Calculated properties

Crystal & Symmetry & System & Functional & Mean atomic volume [Å3/atom] & measured \\
\hline
tetragonal Ba1 Cu1 O2 & P4/mmm, no. 123 & - & r2SCAN meta-GGA & 15 & - \\
tetragonal Au1 Cu2 Ga8 & P4/mmm, no. 123 & - & r2SCAN meta-GGA & 17 & - \\
TlIn3Te4 & I422 & - & r2SCAN meta-GGA & 34 & - \\
orthorhombic Fe1 Si1 V1 & Pnma, no. 62 & - & r2SCAN meta-GGA & 12 & - \\
rhombohedral Co1 F6 Sn1 & R-3, no. 148 & - & r²SCAN+rVV10 & 13 & volume = 13.65 Å³/atom (diffraction) \\
monoclinic Mn1 Ru1 Sb6 & C2/m, no. 12 & - & r²SCAN+rVV10 & 26 & - \\
PdB2O4 & I-42d & - & r2SCAN meta-GGA & 9 & volume = 9.24 Å³/atom (diffraction) \\
Ni2CuSn & Fm-3m & +3% uniaxial strain along [110] & HSE06 hybrid DFT & 13 & unstrained Ni2CuSn (Fm-3m): volume = 13.05 Å³/atom (diffraction) \\
PdPt3Si4 & P-1 & -3% uniaxial strain along [100] & SevenNet-0 (machine-learned potential) & 15 & - \\
monoclinic Au1 Br2 H1 Rb4 & P2/m, no. 10 & - & r²SCAN+rVV10 & 38 & - \\
orthorhombic Cd1 Cu2 S2 Se2 Sn1 & Fmm2, no. 42 & - & GGA-PBEsol & 22 & - \\
tetragonal Bi1 Co4 Ga2 Nb4 Sb1 & I-4, no. 82 & - & PET-OMat-S (machine-learned potential) & 17 & - \\
monoclinic Al1 Ba2 Ga3 Se8 & Pm, no. 6 & - & r2SCAN meta-GGA & 29 & - \\
monoclinic Ce1 Co1 O8 Pa2 & P2/m, no. 10 & - & r²SCAN+U & 13 & - \\
GaN0.969P0.031 & F-43m, no. 216 & random solid solution & r2SCAN meta-GGA & 12 & - \\
tetragonal Bi2 O6 Se1 Th2 & I4/mmm, no. 139 & - & HSE06 hybrid DFT & 16 & - \\